First-principles data

Within r2SCAN, Ir3ZnGa4 (space group P-4n2) is found to have a cell volume per atom of 15.0 A^3/atom.
Within PBEsol, B2CV6 (space group R-3) is found to have a cell volume per atom of 10.9 A^3/atom.
Within optB88-vdW, δ-NaAsSe2 is found to have a cell volume per atom of 26.3 A^3/atom. In experiments on NaAsSe2 (Pbca), the volume is 26.13 Å³/atom (diffraction).
Within r2SCAN, Ca2Nb8O11 (space group I4/mmm) is found to have a cell volume per atom of 12.9 A^3/atom.
Within HSE06, LaZnAl (space group P4/nmm) is found to have a cell volume per atom of 24.1 A^3/atom.
Sc2InAlN4 (space group Pm) (+0.5% biaxial strain in the (010) plane) was studied in r2SCAN, where its cell volume per atom equals 13.6 A^3/atom.
Eu2Rh2Al8SiGe3 (space group I4mm) (pressure: 8 GPa) was studied in PBEsol, where its cell volume per atom equals 16.8 A^3/atom.
B2 YAu (space group Pm-3m) was studied in HSEsol, where its cell volume per atom equals 22.5 A^3/atom. Measurements on it find a volume of 22.54 Å³/atom (diffraction).